Simulation summary

Ta5NbC4 (space group P4/m), at 3 GPa | BEEF-vdW | density of states within about 0.2 eV of the Fermi level 0.426 states/eV per atom
Cd4Zn3S5Te2 (space group R3m, rhombohedral), under 4.5 GPa pressure | r²SCAN | volume 24 Å³ per atom
Nb4VS8 (space group P63/mmc, hexagonal) | GGA-PBEsol | resistivity at 300 K (a) 64 μΩ cm | resistivity at 300 K (c) 150 μΩ cm
SmPd2Al3 (space group P6/mmm, hexagonal) | r²SCAN | plasma frequency 5.48 eV | rms Fermi velocity 7.19 ×10⁵ m/s | resistivity times mean free path 12.4 ×10⁻¹⁶ Ω m² | lowest plasma frequency 5.38 eV | highest plasma frequency 5.54 eV | resistivity times mean free path along best axis 11.6 ×10⁻¹⁶ Ω m²
NaLi2As (space group R3m) | MACE-MPA-0 (machine-learned potential) | lowest optical phonon at the zone centre (negative if imaginary) 100.2 cm⁻¹
Cs3IO5 (space group Cmcm), Sr on Cs's site, site 8e at 0.27 0 0 | r2SCAN with HSE06 band edges | zero phonon line (hole capture at charge 0) 2.78 eV
CoPt2 (space group I4/mmm), +1% biaxial strain in the (001) plane | GGA-PBEsol | lattice constant a 2.718 Å | lattice constant c 11.16 Å | density 18.08 g/cm³ | mean distance to the nearest neighbour 2.601 Å | shortest distance from Co to its first shell of neighbours 2.601 Å | longest distance from Co to its first shell of neighbours 2.718 Å
SrCo3(P2O7)2 (space group P21/c), (100) surface, ending in O (out of PO) over half a plane of Sr, P (out of PO) and O | r2SCAN+U | empty surface states below conduction bottom 0.15 eV | tensile surface stress averaged over directions 0.4 N/m
SnHPO3 (space group P-1, triclinic) | r²SCAN | bulk modulus 7 GPa
SrCaTi2O6 (space group Pmc21, orthorhombic), missing oxygen atom (V_O), 2b site (0.5, 0.32, 0.49), under growth conditions most favorable to the defect | r2SCAN with HSE06 band edges (remark: further charges may be stable) | formation energy with Fermi level in mid gap -2.87 eV
Cu2CdGeSe4(001) [I-42m] covered by MgAl2O4(100) [Fd-3m] | r2SCAN+rVV10 | shortest distance across 1.89 Å
Ni3GaGe3 (space group R-3, rhombohedral) | r²SCAN | unscreened plasma energy of free electrons 4.32 eV | least unscreened plasma energy over polarisations 3.99 eV | lowest plasmon 17.87 eV | sunlight absorbed by an opaque piece 44 % | daylight through a 10 nm film 22 % | width of hyperbolic range 0.00 eV
GdAs (space group Fm-3m) | vdW-DF-cx | lattice constant a 5.824 Å; vs experiment: a = 5.864 Å
FePt2Cu (space group R-3m, rhombohedral) | r²SCAN | states at the Fermi level 0.56 per eV per atom
chalcopyrite AgInS2 (space group I-42d), Cd substituting for In, 1 in 8 | PET-OMAD-S+D3(BJ) (machine-learned potential) | substitution energy 0.6 eV
Hf3Co (space group Cmcm, orthorhombic), neutral missing hafnium atom (V_Hf) (15-fold site), cell size N_atoms = 24 | SOGGA | density of states within about 0.4 eV of the Fermi level 1.127 states/eV per atom
Mg4Ag2Ga3 (space group C2/m, monoclinic) | r²SCAN | reflectance (450 nm) 80 % | reflectance (550 nm) 80 % | reflectance (633 nm) 77 % | reflectance (650 nm) 76 %
InVO(PO4) (space group P-1) | r2SCAN+U | isochoric specific heat at 298 K 0.494 J/(g K)
SrSnO3 (space group Imma, orthorhombic), missing oxygen atom (V_O), 8g (0.25, 0.04, 0.25), in the defect's most favourable growth limit | r2SCAN with HSE06 band edges (remark: further charges may be stable; The perfect crystal gains by a distortion that a defect or a carrier set off in another calculation, so it is probably unstable at 0 K, and these numbers are for the undistorted form) | formation energy with Fermi level in mid gap -0.45 eV
BaCO3 (space group R32, rhombohedral) | HSE06+BSE | binding energy of the lowest direct exciton 2.184 eV | refractive index at 589 nm with excitons 1.724; vs experiment: BaCO3 (witherite, Pnma): refractive index = 1.6 (powder, pigment, direction-averaged)
PuTcF7 (space group P21, monoclinic) | r2SCAN+U | formation energy -3.2 eV per atom
La4ZnSe3 (space group I4/mmm, tetragonal) | r2SCAN+rVV10 | electrons per atom (filled shells, Se 4p) 4.4 | band centre from the Fermi level (filled shells, Se 4p) -4.06 eV
Sr2CmMoO6 (space group P21/c, monoclinic) | r2SCAN+U | energy above hull 24 meV/atom | density 7.06 g/cm³ | net moment 0.00 μB per formula unit | formation energy with spin-orbit coupling -2.954 eV/atom
Ge5SSe2Te2 (space group R-3m, rhombohedral), under 4 GPa pressure | r²SCAN | lattice constant a 3.970 Å | lattice constant c 48.31 Å | density 6.108 g/cm³ | mean distance to the nearest neighbour 2.783 Å | shortest distance from Ge to its first shell of neighbours 2.697 Å | longest distance from Ge to its first shell of neighbours 2.892 Å
HfZrAu2Ga2 (space group P-6m2, hexagonal) | r²SCAN | field gradient Vzz (Hf) -17.9 ×10²¹ V/m² | field gradient's asymmetry (Hf) 0.00 | quadrupole coupling size (Hf) 1462 MHz | highest NQR line (Hf) 313 MHz | field gradient Vzz (Zr) -4.96 ×10²¹ V/m² | field gradient's asymmetry (Zr) 0.00
C11H11N3O7 (space group P-1) | r2SCAN+rVV10 | mean Bader basin volume (C) 7.8 Å³ | mean Bader basin volume (H) 4.0 Å³ | mean Bader basin volume (O) 17.1 Å³ | mean Bader basin volume (N) 15.2 Å³
C19H15BiO4S (space group P-1, triclinic) | r2SCAN+rVV10 | volume 11 Å³ per atom
VAu4 (space group C2/m, monoclinic) | PBEsol+DMFT | largest lasting moment of a d shell in the paramagnet 2.623 μB | largest instantaneous moment of a d shell 2.998 μB
HfZrO4 (space group Pc, monoclinic), substitutional lanthanum impurity at the hafnium site neighboring a substitutional tantalum impurity at the hafnium site (La_Hf–Ta_Hf), ordered alloy structure | HSE | transition level above valence band (+1/0) 0.60 eV | transition level below conduction band (+1/0) 4.98 eV | transition level above valence band (0/-1) 4.82 eV | transition level below conduction band (0/-1) 0.76 eV | transition level above valence band (-1/-2) 5.16 eV | transition level below conduction band (-1/-2) 0.42 eV
Ca3Zn2Sb4 (space group C2/m, monoclinic) | r2SCAN+rVV10 | states at Fermi level with spin-orbit coupling 0.41 per eV per atom
Na2Mn2Se3 (space group C2/c) | r²SCAN | energy above hull 0.0 meV/atom | cohesive energy 3.45 eV/atom | density 3.85 g/cm³
KTP-type KGeO(PO$_{4}$), substitutional Tm impurity at the K site, 4a (0.12, 0.78, 0.25) | r2SCAN with HSE06 band edges (remark: further charges may be stable) | emission width at 300 K (hole capture at charge 0) 0.80 eV